Computed values

formula & symmetry & case & functional & remark & result & experiment \\
\hline
Li$_3$ZnInSi$_2$ & I2$_1$2$_1$2$_1$, orthorhombic & - & HSE06 & - & calculated bandgap 0.25 eV & - \\
Na$_4$CdAs$_2$ & R$\bar{3}$m, rhombohedral & - & DD-RSH-CAM with spin-orbit coupling & - & calculated bandgap 1.43 eV & - \\
RuRh & P$\bar{6}$m2, hexagonal & - & GGA-PBE & - & density 12.19 g/cm³; energy above the convex hull of competing phases 26 meV atom⁻¹; E$_{coh}$ 6.22 eV/atom; total density of states (TDOS) at E$_F$ 1.13 per eV per atom & - \\
OsO$_2$ & P2$_1$/c, monoclinic & - & r²SCAN & - & density 11.70 g/cm³; energy above the convex hull of competing phases 38 meV atom⁻¹; E$_{coh}$ 5.61 eV/atom; total density of states (TDOS) at E$_F$ 0.62 per eV per atom & OsO2 (P42/mnm): density = 11.37 g/cm³ (single crystal), cohesive energy = 5.47 eV per atom (heats of formation) \\
TiMo$_2$ & P$\bar{3}$m1, trigonal & - & MACE-MPA-0 (machine-learned potential) & - & lowest optical phonon frequency at Γ (imaginary shown as negative) 190.4 cm-1 & - \\
ZnSiO$_3$ & R$\bar{3}$c, rhombohedral & - & GGA-PBEsol & - & hole eff. mass (directional harmonic avg.) 1.666 m₀; G$_{Hill}$ 41.51 GPa; E$_{VRH}$ 112.2 GPa; c$_{11}$ 250.6 GPa; c$_{12}$ 133.5 GPa & - \\
Li2AgP & P63/mmc & - & r²SCAN+rVV10 & - & average volume per atom 15.4 A^3/atom & - \\
RaHBr & P4/nmm, tetragonal & - & HSE06 & - & calculated bandgap 4.44 eV & - \\
Na$_2$MoO$_4$ & Fd$\bar{3}$m, cubic & - & r²SCAN & - & frequency of the highest optical mode at q = 0 neglecting LO–TO splitting 910 cm-1; position of the strongest Raman peak between 120 and 400 cm⁻¹ 309 cm-1; differential Raman cross-section per unit volume of the most intense peak between 120 and 400 cm⁻¹ 100.9 10⁻⁹ per cm and steradian; total Raman efficiency S$_{tot}$ in the 120–400 cm⁻¹ window without LO lines 119.7 10⁻⁹ per cm and steradian; peak area of the strongest Raman mode in the 120–400 cm⁻¹ region normalized to the area of the entire spectrum 39 % & highest zone-centre phonon = 888 cm⁻¹ (cubic spinel, powder, 300 K, Raman spectroscopy) \\
ordered NbAs$_{0.5}$P$_{0.5}$ & Imm2, orthorhombic & (100) slab, 10.2 Å slab & r²SCAN & doubtful: it includes the strain energy of another functional's geometry & γ$_{surf}$ 2.50 J/m² & - \\
ordered AgIn$_{0.5}$Ga$_{0.5}$Te$_2$ & I$\bar{4}$, tetragonal & - & LAK & doubtful: it includes the strain energy of another functional's geometry & mixing enthalpy with respect to I$\bar{4}$2d AgInTe$_2$ and I$\bar{4}$2d AgGaTe$_2$ 1.556 meV atom⁻¹ & - \\
KNaAu & Pnma, orthorhombic & - & r²SCAN & - & density 4.65 g/cm³; energy above the convex hull of competing phases 25 meV atom⁻¹; E$_{coh}$ 2.02 eV/atom; total density of states (TDOS) at E$_F$ 0.51 per eV per atom & - \\